Computed values

PtLi3Si (R3m, No. 160) by r2SCAN → calculated bandgap 0.00 eV
Sn2IrOsNb2 (R3m, No. 160) by LDA → average volume per atom 19.3 Å³/atom
IrOs4Nb2Ta (Pmmm, No. 47) by r2SCAN → ΔE_f -0.27 eV atom⁻¹
LuAl2B6 (P6/mmm) by r2SCAN → calculated density 5.87 g/cm³, formation energy ΔE_cp relative to the most competing phases 97 meV/atom, cohesive energy 5.69 eV atom⁻¹, electronic density of states at the Fermi level N(E_F) 0.15 per eV per atom
BaMgF4 (Cmc21) by PBE0 → calculated smallest valence-to-conduction band separation at the same k-point 9.99 eV, calculated density 4.45 g/cm³, formation energy ΔE_cp relative to the most competing phases 2 meV/atom [experiment: optical gap = 9.5 eV (absorption onset from transmission and excitation spectra), density = 4.5 g/cm³]
Mo2ScCN2 (P6_3/mmc, No. 194) by r2SCAN → ΔE_f -0.97 eV atom⁻¹
Sr3Cr10O16 (P21/m) by r²SCAN+U → average volume per atom 12.1 Å³/atom
h-barium titanate, +1% [1-100] uniaxial strain by PBE (remark: without LO-TO splitting) → highest phonon wavenumber at q = 0 (without LO–TO splitting) 735 1/cm [experiment: unstrained BaTiO3 (P4mm): highest zone-centre phonon = 515 cm⁻¹ (single crystal, Raman)]
NiAgCs3O3 (I4mm, No. 107) by r2SCAN → calculated smallest valence-to-conduction band separation at the same k-point 1.19 eV
GaBe4Fe (F-43m, No. 216) by r2SCAN → average volume per atom 9.1 Å³/atom
SnZrTe4 (P2/m, No. 10), nanosheet, 1-layer by rev-vdW-DF2 → cleavage energy 0.34 J/m2
PdSiGe (I-4m2, No. 119), fixed PdPtGe cell by PBEsol → basal-plane resistivity scaling figure of merit (ρ_0λ) 11.80 10⁻¹⁶ Ω m², ρλ product along [001] 10.84 10⁻¹⁶ Ω m²